DFT results

## Hf4MnNiP2 (space group Pm)
r²SCAN results
calculated band-gap energy: 0.00 eV

## C6H9F6NdO9 (space group P-1)
HSE06 results
remark: 4f levels left out
calculated band-gap energy: 6.41 eV

## B4NP2As (space group Pmm2)
HSE06 results
calculated band-gap energy: 1.05 eV

## CsTlHg2F8 (space group P2/m)
HSE06 results
calculated band-gap energy: 3.57 eV

## orthorhombic CaGeO$_3$ perovskite, (100)-plane biaxial strain: -2.25%
GW (G0W0 from HSE06) results
calculated band-gap energy: 5.40 eV

## tetragonal TaCu$_3$Zn$_2$ (space group P4/mmm)
HSE06 results
calculated band-gap energy: 0.00 eV

## orthorhombic Bi$_2$SbSe$_4$ (space group Imma)
r²SCAN results
calculated band-gap energy: 0.00 eV

## triclinic V(C$_4$O$_4$)(OH)·3H$_2$O (space group P$\bar{1}$)
HSE06 results
calculated band-gap energy: 3.04 eV

## rhombohedral Ni$_4$As$_3$SeS$_4$ (space group R3)
r²SCAN results
calculated band-gap energy: 0.00 eV

## Li3SbSe3 (space group R3c)
HSE06 results
calculated band-gap energy: 2.81 eV

## monoclinic CaMgTi$_2$O$_6$ (space group C2/c)
HSE06 results
calculated band-gap energy: 5.79 eV

## orthorhombic TlInZnSiTe$_4$ (space group I222), +1% [100] uniaxial strain
HISS results
calculated band-gap energy: 0.69 eV

## rock-salt InSe (001), 11.6-Å-thick slab
HSE12s results
calculated band-gap energy: 0.00 eV
experiment: bulk InSe (R3m): band gap = 1.35 eV (at an unstated temperature, from exciton peaks in transmission)

## rhombohedral GaAl$_3$BAs$_5$ (space group R3m), R3m ordering, 21% unlike pairs
TASK results
calculated band-gap energy: 0.71 eV

## Bi4In2S9 (space group P-3c1)
HSE06+D3 results
calculated band-gap energy: 1.24 eV

## hexagonal Zn$_2$TiMoN$_4$ (space group P6$_3$mc)
r²SCAN results
calculated band-gap energy: 0.38 eV